Calculated properties

Sr4AgAu3 [Pmm2, #25] by r2SCAN meta-GGA => DOS at E_F with SOC 0.63 per eV per atom
Zr3SiO8 [I-42m, #121] by r2SCAN meta-GGA => averaged LO-phonon energy E_LO 75 meV
V2OH2F2 [C2/c, #15], [010]–[001] shear strain: +2.4% by HSE06 hybrid DFT (remark: doubtful) => directionally averaged hole effective mass (harmonic mean) 4.380 m₀
LiPb3SiSe4Br3 [P3m1] by HSE06 hybrid DFT => calculated energy gap 2.83 eV
Rb2Y2PaS6 [C2/m, #12] by r²SCAN+rVV10 shifted to the HSE06 gap => calculated onset–gap separation (E_onset − E_gap) 0.03 eV, direct absorption onset at α = 10 μm⁻¹ 2.20 eV, direct absorption coefficient at 589 nm 3.9 per μm, ideal solar cell efficiency for a 0.5 μm thick absorber with direct absorption only 18.3 %
TiO2-II, uniaxially strained by +1.2% along [010] by SevenNet-0 (machine-learned potential) => average volume per atom 10.5 Å3/atom [lab value: unstrained TiO2 (P42/mnm): volume = 10.40 Å³/atom (diffraction)]
RaMgPH [P3m1, #156], +1% (0001) biaxial strain by r²SCAN+D3(BJ) => average volume per atom 22.7 Å3/atom
TlPHS3 [C2/m, #12] by r²SCAN shifted to the HSE06 gap => refractive index in the long-wavelength limit 2.37, high-frequency dielectric constant 5.63, 589 nm refractive index 2.49, birefringence in the long-wavelength limit 0.199, double refraction for 589 nm light 0.245, Abbe value 15
TiSe/AlN (000-1) by r²SCAN with HSE06 band edges (remark: this method failed its lab check) => E_c − E_F at the interface 2.43 eV, E_F − E_v at the interface 3.17 eV
Ca3NiMnO6 [R-3c, #167], (02-21) facet, O termination above CaNiO (out of CaNiO2) and O, from the bulk band edges by HSE06 hybrid DFT => valence band maximum below the vacuum level 6.24 eV
C3H2F3N [P212121] by r²SCAN+rVV10 shifted to the HSE06 gap => direct absorption onset at α = 1 μm⁻¹ 8.11 eV, calculated onset–gap separation (E_onset − E_gap) 0.05 eV, direct absorption onset at α = 10 μm⁻¹ 8.16 eV, direct absorption coefficient at 589 nm 0.00 per μm, ideal solar cell efficiency for a 0.5 μm thick absorber with direct absorption only 0.0 %
Nb6Ga3N2 [P63/mcm] by r2SCAN meta-GGA => mass per unit volume 7.97 g/cm^3, E_hull (compound itself excluded from the hull) 88 meV per atom, energy of cohesion 5.84 eV atom⁻¹, Fermi-level density of states 0.31 per eV per atom
LaNi3Zn2, (110)-oriented film, ≈12-Å-thick layer with the outermost Ni substituted by Cu, indices in the ordered crystal's lattice basis by GGA-PBEsol => mean nearest-neighbour distance 2.481 Å, distance between the outermost atomic planes 11.77 Å, substituent–host NN distance in the slab 2.367 Å
Cs2PbZnBr6 [Fm-3m, #225] by r²SCAN+rVV10 => Cs 5p orbital occupancy per atom 6.0, band center ε_5p − E_VBM of occupied Cs states -7.23 eV, Pb 6s orbital occupancy per atom 1.9, band center ε_6s − E_VBM of occupied Pb states -6.65 eV, Pb 6p orbital occupancy per atom 1.4, Zn 3d orbital occupancy per atom 10
BaCuMg2S4 [Cmcm] by r2SCAN meta-GGA => D(E_F) 0.52 per eV per atom
CdSO4·H2O [P2_1/c, #14], substitutional F impurity at the O site, 4e (0.28, 0.1, 0.23) by r²SCAN with HSE06 band edges => trap level E_t − E_v (−1/+1) 3.89 eV, trap depth E_c − E_t (−1/+1) 1.74 eV